Computed values

- ZnMnSnO4 in P4122: hybrid DFT (HSE06) sizes of the largest moments within atomic spheres (Mn) 4.19 μB
- trigonal NaCaCeF6 in P3, #143: hybrid DFT (HSE06) sizes of the largest moments within atomic spheres (Ce) 0.94 μB
- Ag5Bi2O6 in P-31m: hybrid DFT (HSE06) sizes of the largest moments within atomic spheres (O) 0.14 μB
- rhombohedral Tl2VTe3O12 in R-3m, #166: hybrid DFT (HSE06) sizes of the largest moments within atomic spheres (V) 0.77 μB
- tetragonal BaCaMn2O5 in P4/mmm, #123: hybrid DFT (HSE06) sizes of the largest moments within atomic spheres (Mn) 3.18 μB
- rhombohedral K2PaU3O12 in R-3m, #166: hybrid DFT (HSE06) sizes of the largest moments within atomic spheres (U) 0.45 μB
- MgGaCrO4 in P4122: hybrid DFT (HSE06) sizes of the largest moments within atomic spheres (Cr) 2.45 μB
- monoclinic Ba3ScAl2O8 in C2/m, #12: hybrid DFT (HSE06) sizes of the largest moments within atomic spheres (O) 0.42 μB
- monoclinic Nb3MoSe8 in Pm, #6: hybrid DFT (HSE06) sizes of the largest moments within atomic spheres (Nb) 0.57 μB, sizes of the largest moments within atomic spheres (Mo) 0.39 μB
- monoclinic Cs3Rb2IrO6 in C2/m, #12: hybrid DFT (HSE06) sizes of the largest moments within atomic spheres (Ir) 0.80 μB, sizes of the largest moments within atomic spheres (O) 0.23 μB
- monoclinic copper diselenite (CuSe2O5) in C2/c, #15: hybrid DFT (HSE06) sizes of the largest moments within atomic spheres (Cu) 0.74 μB [measured: ordered moment 0.52 μB (monoclinic, single crystal, for Cu, 6 K, single-crystal neutron diffraction)]
- monoclinic La2MgVO6 in P21/c, #14: hybrid DFT (HSE06) sizes of the largest moments within atomic spheres (V) 0.77 μB
- orthorhombic ZnCo3F8 in C222, #21: hybrid DFT (HSE06) sizes of the largest moments within atomic spheres (Co) 2.67 μB
- monoclinic NaCrF4 in P21/c, #14: hybrid DFT (HSE06) sizes of the largest moments within atomic spheres (Cr) 2.37 μB
- orthorhombic Sr3YMn2O8 in Amm2, #38: hybrid DFT (HSE06) sizes of the largest moments within atomic spheres (Mn) 3.08 μB
- monoclinic CsAcVS4 in P21/m, #11: hybrid DFT (HSE06) sizes of the largest moments within atomic spheres (V) 0.88 μB